First-principles data

| compound | space group | method | remark | result | experiment |
|---|---|---|---|---|---|
| CsK2Ag3Bi2 | R-3m | r²SCAN+rVV10 | - | formation energy relative to the convex hull 0.0 meV per atom; cohesive energy 2.49 eV/atom; ρ 6.03 g/cm3; formation energy with SOC -0.325 eV/atom | - |
| orthorhombic magnesium silicon nitride | - | r2SCAN meta-GGA | - | formation energy relative to the convex hull 0.0 meV per atom; cohesive energy 5.36 eV/atom; ρ 3.15 g/cm3 | density 3.12 g/cm³ (X-ray density, X-ray powder diffraction) |
| Rb3TmY2Se6 | C2/m | r²SCAN+rVV10 | 4f levels left out | formation energy relative to the convex hull 1 meV per atom; ρ 5.00 g/cm3 | - |
| Cs$_{2}$SrMgSb$_{2}$ | Ibam | r²SCAN+rVV10 | - | formation energy relative to the convex hull 23 meV per atom; cohesive energy 2.68 eV/atom; ρ 4.16 g/cm3; formation energy with SOC -0.858 eV/atom | - |
| Rb$_{3}$PrTb$_{2}$Se$_{6}$ | C2/m | r²SCAN+rVV10 | 4f levels left out | formation energy relative to the convex hull 3 meV per atom; ρ 5.29 g/cm3 | - |
| C$_{22}$H$_{30}$N$_{4}$O$_{6}$ | P$\bar{1}$ | r²SCAN+rVV10 | - | formation energy relative to the convex hull 173 meV per atom; cohesive energy 4.72 eV/atom; ρ 1.41 g/cm3 | - |
| Tl$_{2}$BiGaO$_{4}$ | Pmn2$_{1}$ | r²SCAN+rVV10 | - | formation energy relative to the convex hull 76 meV per atom; cohesive energy 3.99 eV/atom; ρ 8.25 g/cm3; formation energy with SOC -1.198 eV/atom | - |
| Cs2ZnFe(CN)6 | Fm-3m | r2SCAN meta-GGA | - | formation energy relative to the convex hull 11 meV per atom; cohesive energy 5.34 eV/atom; ρ 3.25 g/cm3 | - |
| Ca$_{5}$MgSe$_{6}$ | C2/m | r²SCAN+rVV10 | - | formation energy relative to the convex hull 19 meV per atom; cohesive energy 4.60 eV/atom; ρ 3.89 g/cm3 | - |
| Rb2CdGeTe4 | I-42m | r²SCAN+rVV10 | - | formation energy relative to the convex hull 0.0 meV per atom; cohesive energy 2.87 eV/atom; ρ 5.17 g/cm3; formation energy with SOC -0.731 eV/atom | - |
| CaInNpCl$_{6}$ | P$\bar{3}$1c | r²SCAN+U | - | formation energy relative to the convex hull 52 meV per atom; ρ 3.35 g/cm3 | - |
| Rb$_{2}$K$_{3}$RuO$_{6}$ | C2/m | r2SCAN meta-GGA | - | formation energy relative to the convex hull 80 meV per atom; cohesive energy 3.64 eV/atom; ρ 3.81 g/cm3 | - |
| nickel orthotellurate (Ni$_{3}$TeO$_{6}$) | R3 | r²SCAN+U | - | formation energy relative to the convex hull 0.0 meV per atom; ρ 6.36 g/cm3; formation energy with SOC -1.256 eV/atom | formation enthalpy -1.311 eV/atom (powder, 298 K, transpiration vapour pressure) |
| CsTl$_{2}$BiBr$_{6}$ | R3 | r²SCAN+rVV10 | - | formation energy relative to the convex hull 74 meV per atom; cohesive energy 2.79 eV/atom; ρ 5.05 g/cm3; formation energy with SOC -1.020 eV/atom | - |
| Rb$_{2}$LiVTe$_{4}$ | Fddd | r²SCAN+rVV10 | - | formation energy relative to the convex hull 47 meV per atom; cohesive energy 3.16 eV/atom; ρ 4.26 g/cm3; formation energy with SOC -0.882 eV/atom | - |
| HgH$_{2}$SeBr$_{2}$ | Cmc2$_{1}$ | r²SCAN+rVV10 | - | formation energy relative to the convex hull 28 meV per atom; cohesive energy 2.12 eV/atom; ρ 5.49 g/cm3; formation energy with SOC -0.267 eV/atom | - |